Cu3Mo13 [Amm2] by optB88-vdW → density of states within about 0.4 eV of the Fermi level 0.815 states/eV per atom
Rh2S3 [Pbcn] by HSE06 → calculated band gap 1.15 eV; vs experiment: band gap = 0.8 eV (orthorhombic, thermal gap)
SrCaSn2O6 [Pmc21] by r²SCAN → distance to the next valence band 0.00 eV
Y4ZrIr5 [P4/mmm] by r²SCAN → reflectance (450 nm) 33 %, reflectance (550 nm) 49 %, reflectance (633 nm) 58 %, reflectance (650 nm) 60 %
GeAsSe(0001) surface [P-3m1] by r²SCAN+rVV10 → work function 4.72 eV
monolayer ZrNCl on Bi(0001) by r²SCAN+rVV10 → unrelaxed work of separation 0.218 J/m², spacing 3.433 Å, work function of the contact 4.148 eV, change of vacuum level on adding the sheet 0.597 eV
TbRu2Si2 [I4/mmm] by r²SCAN → volume 16.6 Å³/atom; vs experiment: volume = 16.53 Å³/atom (diffraction)
C14H12CoN2O10 [P-1], at p = 4 GPa by HSE06 → largest spin moment on one atom 2.697 μB
Y2ScN3 [P-3m1], H in an interstitial position (H_i), growth conditions giving the lowest defect formation energy by r²SCAN with HSE06 band edges → formation energy with Fermi level in mid gap 0.41 eV
Hf3CN2 [Immm] by PBEsol → bulk modulus 272 GPa
CuSbAs2 [I-42d], neutral Cu vacancy (VCu), under copper-rich conditions by r²SCAN+rVV10 → unrelaxed formation energy 0.85 eV, change of net moment 0.0 μB
C14H8O3 [C2/c] by r²SCAN+rVV10 → volume 9.2 Å³/atom
Ca4SbPO [I4mm] by r²SCAN → rms displacement at 298 K (Ca, c) 0.105 Å, rms displacement at 298 K (Ca, perpendicular to c) 0.109 Å, rms displacement at 298 K (Sb, c) 0.079 Å, rms displacement at 298 K (Sb, perpendicular to c) 0.091 Å, rms displacement at 298 K (P, c) 0.086 Å, rms displacement at 298 K (P, perpendicular to c) 0.101 Å
B2CS [I-42d], calculated at 600 K by r²SCAN → lattice thermal conductivity (a) 53 W/(m K), lattice thermal conductivity (b) 53 W/(m K), lattice thermal conductivity (c) 57 W/(m K)
Hf2ZrRh [P4/mmm] by r²SCAN-L → density of states within about 0.2 eV of the Fermi level 0.980 states/eV per atom
cubic PbHfO3 [Pm-3m] by r²SCAN (remark: has imaginary modes) → most imaginary phonon frequency -171 cm-1, highest phonon frequency 856 cm-1, highest longitudinal phonon frequency at gamma 686 cm-1
Ti5Si3/Si(001), with interfacial C by r²SCAN with HSE06 band edges (remark: this method failed its lab check) → electron barrier 0.30 eV, hole barrier 0.82 eV
LiPbP3O9 [P-1], neutral O vacancy (VO), Wyckoff position 2i (0.43, 0.43, 0.84), O-rich limit by r²SCAN → defect formation energy 4.08 eV
Zr4FeCoP2 [Pm] by r²SCAN → resistivity times mean free path along worst axis 55.1 ×10⁻¹⁶ Ω m²
wolframite indium orthotantalate [P2/c] by B3LYP → calculated least direct gap 5.66 eV
LaNiZn2 [Cmcm] by r²SCAN → absorption of a small sphere in water (400 to 700 nm) 14 μm²/μm³, absorption of a small sphere in water (700 to 1350 nm) 5.9 μm²/μm³
TiIrGa [P63/mmc] by MACE-MPA-0 (machine-learned potential) → volume 15.0 Å³/atom
FeMo3S4 [P-1], calculated at 600 K by r²SCAN → cubic forces at classical thermal displacements percent of harmonic 19, four phonon percent of heat carrying phonons scattering 30, tunnelling percent of conductivity 33
LiGaS2 [I-42d] by WC (remark: doubtful: it includes the strain energy of another functional's geometry) → energy of formation -1.09 eV/atom